Simulation summary

orthorhombic Mo2C (#60), +1% equibiaxial strain in (100) | DFT (PBEsol) | theoretical band gap 0.00 eV [expt.: unstrained Mo2C (Pbcn): band gap 0 eV (a metal, no gap)]
tetragonal MgZr6In (#123) | DFT (r2SCAN) | absorption of a small sphere in water (400 to 700 nm) 15 μm²/μm³ | absorption of a small sphere in water (700 to 1350 nm) 4.3 μm²/μm³
Tb6OsI10 (P-1), at 300 K | r²SCAN+rVV10 | lattice thermal conductivity 0.72 W/(m K) | isotopically pure lattice thermal conductivity 0.72 W/(m K) | lattice thermal conductivity in 100 nm grains 0.52 W/(m K) | lattice thermal diffusivity 0.65 mm²/s | isochoric heat capacity 1.10 MJ/(m³ K) | heat capacity weighted anharmonic linewidth percent of frequency 2.0
K2ZrH6 (Ama2) | DFT (r2SCAN) | volume 13.2 Å³ per atom